GeTiO3 [No. 99] | HSE06+BSE | binding energy of the lowest direct exciton 0.553 eV | reflectance at 589 nm 18.15 % | refractive index at 589 nm 2.484
CsRbHOCl [No. 1], +1.5% (001) biaxial strain | G0W0+BSE | binding energy of the lowest direct exciton 1.136 eV | energy of the lowest bright exciton 4.929 eV | refractive index at 589 nm with excitons 1.614
MgMoO4 [I41/amd] | HSE06+BSE | binding energy of the lowest direct exciton 1.858 eV | energy of the lowest bright exciton 3.688 eV | refractive index at 589 nm with excitons 1.982; vs measured: MgMoO4 (C2/m): refractive index 1.83 (powder, at 589 nm, middle principal value, grain immersion in white light)
AsOF [Cc], +3% biaxial strain in the (100) plane, other dimensions held | HSE06+BSE | binding energy of the lowest direct exciton 1.335 eV | energy of the lowest bright exciton 4.321 eV | refractive index at 589 nm with excitons 1.873
CClN [Pmmn], at 3 GPa | HSE06+BSE | binding energy of the lowest direct exciton 2.918 eV | energy of the lowest bright exciton 5.256 eV | refractive index at 589 nm with excitons 1.831
Li2HfF6 [P312] | HSE06+BSE | binding energy of the lowest direct exciton 3.005 eV | energy of the lowest bright exciton 6.980 eV | refractive index at 589 nm with excitons 1.543
CsAgHfF6 [No. 149], +2.25% shear deformation between [1-100] and [11-20] | HSE06+BSE | binding energy of the lowest direct exciton 3.218 eV
LaAsO4 [No. 141] | HSE06+BSE (remark: doubtful) | binding energy of the lowest direct exciton 0.879 eV | refractive index at 589 nm with excitons 1.897